At the GGA-PBEsol level, Tl1 Y1 (space group R-3m) shows a bulk modulus of 62 GPa.

At the HSE level, PbZnS2 (space group P-6m2) shows a theoretical band-gap energy of 0.75 eV.

At the r²SCAN level, Heusler Ni2NbGa (space group Fm-3m) shows a bulk modulus of 203 GPa.

According to PET-MAD-S 1.6+D3(BJ) (machine-learned potential), a sheet of Hf4PtS8Se2 (space group Cm) (2 layers) has an energy of cleavage of 0.37 J m⁻².

According to isotropic Eliashberg theory in PBEsol, with spin-orbit coupling, C2 Pd1 Th2 (space group I4/mmm) has a Tc obtained from the isotropic Eliashberg equations with spin–orbit coupling (SOC) of 0.0 K.

At the HSE level, HgZnSeTe (space group R3m) shows a theoretical band-gap energy of 0.28 eV.

At the HSE level, alpha-NaFeO2-type SrHfN2 shows a theoretical min. direct gap of 1.84 eV, a ρ_calc of 8.58 g/cm3 and an E_compound − E_competing phases of 11 meV atom⁻¹.

According to GGA-PBE, Ge1 Ni1 Pd1 (space group P4/nmm) has a ρ_calc of 9.47 g/cm3, an E_compound − E_competing phases of -40 meV atom⁻¹, a cohesive energy of 4.52 eV atom⁻¹ and a DOS at EF of 0.17 per eV per atom. As measured, it has a density of 9.74 g/cm³ (PbFCl type, X-ray density, X-ray diffraction).

According to r²SCAN, O6 Sb1 Sr2 Y1 (space group Fm-3m) has an average volume per atom of 14.3 Å³/atom.

According to GGA-PBE, Nb4CdAlC2 (space group P-6m2) has a ρ_calc of 7.236 g/cm3, an average nearest-neighbor distance ⟨dNN⟩ of 2.377 Å, a lattice constant a of 3.155 Å, a c-axis length of 14.25 Å and a mean distance between the niobium site and the 3 closest atoms of 2.179 Å.

According to PBE+D3(BJ), a two-dimensional crystal of S1 Se1 Sn1 (space group C2/m) (1 layer) has an energy of cleavage of 0.33 J m⁻².

At the GW (G0W0@PBE) level, zinc-blende ZnTe (+1.5% biaxial strain in the (001) plane) shows a theoretical smallest valence-to-conduction band gap at the same k-point of 2.123 eV. Experimentally, unstrained ZnTe (cubic, F-43m) has a band gap of 2.26 eV (300 K).

At the r²SCAN level, F6 Lu1 Tl1 (space group R-3) shows a ρ_calc of 5.99 g/cm3, an E_compound − E_competing phases of 67 meV atom⁻¹ and a cohesive energy of 4.59 eV atom⁻¹.

According to r²SCAN, Co3 Ge2 Mn2 Ni1 (space group I-42d) has a ρ_calc of 8.66 g/cm3, a cohesive energy of 4.43 eV atom⁻¹ and a DOS at EF of 0.203 per eV per atom.

According to r²SCAN, pyrite-type MgF2 has a min. mode Gruneisen parameter at Γ (wavenumbers over 50 cm⁻¹) of -0.91, a mode Grüneisen parameter γi for the highest zone-centre optical mode of 1.31, a slope of wavenumber versus pressure for the highest mode at the Brillouin zone centre of 5.27 cm⁻¹ per GPa, a highest Γ-point phonon frequency without LO–TO splitting of 466 cm-1, a dω/dP of the highest-frequency Raman mode of 4.89 cm⁻¹ per GPa and a bulk modulus under hydrostatic pressure of 116 GPa. Experimentally, MgF2 (P42/mnm) has a highest zone-centre phonon of 515 cm⁻¹ (polarized Raman scattering at room temperature).

According to r²SCAN, Ni3 Ta1 (space group Pm-3m) has a formation energy from the elements of -0.17 eV atom⁻¹.

According to PBEsol+DMFT at 600 K with a fixed double counting, H2 V1 (space group I4/mmm) (double counting: fixed, kelvin: 600) has a relative DMFT spectral weight of the magnetic ions at the poorer gap edge (taken as 0 for no gap or a gap set by a wide band) of 0.0 %.

According to anisotropic Eliashberg theory in PBEsol, Cd1 Ga1 Pd2 (space group P4/mmm) has an anisotropic Eliashberg Tc of 0.1 K.

At the RPBE level, a (010)-oriented Al2 Pt1 Tb1 surface (space group Cmcm) shows an energy of nitrogen adsorption with the revised Perdew–Burke–Ernzerhof (RPBE) functional of -1.50 eV.

According to r²SCAN, Cl6 Hf1 K2 (space group P21/c) has a magnetization M of 0.00 μ_B/atom.

According to r²SCAN, Rh2 Sn1 Ta1 (space group I4/mmm) (remark: the magnetic order is undecided) has a highest magnetic moment on any atom of 0.16 Bohr magnetons, a saturation magnetization of 0.08 T, a magnitude of the spin polarization at the Fermi level of 22 % and a lowest energy among non-FM spin configurations, referenced to FM of 1 meV per magnetic atom.

According to HSE06+D3, Nb1 Ru1 Sb1 (space group F-43m) has a magnetization M of 0.00 μ_B/atom.

At the anisotropic Eliashberg theory in PBEsol level, Lu1 Ru1 (space group Pm-3m) shows an anisotropic Eliashberg Tc of 0.4 K.

At the r²SCAN level, Au2 F1 Na3 O4 (space group C2/m) shows an average volume per atom of 13.0 Å³/atom.